At the r2SCAN level, intermetallic Ir5Ni [#123] (+1% biaxial strain in the (110) plane) shows a volume of 14 Å3/atom. At the r2SCAN level, calcium copper oxide (Ca2CuO3) [#71] (at 5 GPa) shows a volume of 12 Å3/atom. When Ca2CuO3 (Immm) at ambient pressure is measured, the volume is 12.56 Å³/atom (diffraction). At the PET-OMat-S (machine-learned potential) level, intermetallic MnPd4Ni3 [#139] shows a volume of 14 Å3/atom. At the HSE06 level, magnesium beryllium telluride (MgBe2Te3) [#36] shows a volume of 26 Å3/atom. According to r2SCAN, intermetallic RuGa2 [#70] (at 3 GPa) has a volume of 14 Å3/atom. According to r2SCAN, Cu3SbS3 [P212121] has a volume of 19 Å3/atom. In experiments on Cu3SbS3 (I-43m), the volume is 19.51 Å³/atom (diffraction). At the r2SCAN level, RbLa2Ti2TaO10 [#14] shows a volume of 14 Å3/atom. At the LDA level, magnesium platinum zinc silicide (Mg3Pt2ZnSi2) [#156] shows a volume of 16 Å3/atom. At the SG4 level, lithium niobium sulfide (Li7Nb12S24) [#2] shows a volume of 17 Å3/atom. At the r2SCAN level, a random solid solution of Si1.889Ge1.111N4 [#176] shows a volume of 11 Å3/atom. According to AM05, CdI2-type TiCl2 (remark: it relaxed far from the starting structure) has a volume of 29 Å3/atom. According to r2SCAN, lanthanum nickel boride (LaNiB) [#64] has a volume of 17 Å3/atom. At the r2SCAN level, a random solid solution of CuFe0.5Ga0.5S2 [#122] shows a volume of 18 Å3/atom. According to r²SCAN+rVV10, intermetallic RbAu2Bi4 [#136] has a volume of 29 Å3/atom. According to r2SCAN, Tc3Ir [P63/mmc] has a volume of 14 Å3/atom. At the PET-OMAD-S (machine-learned potential) level, magnesium mercury beryllium telluride (MgHg2Be2Te5) [#160] shows a volume of 29 Å3/atom.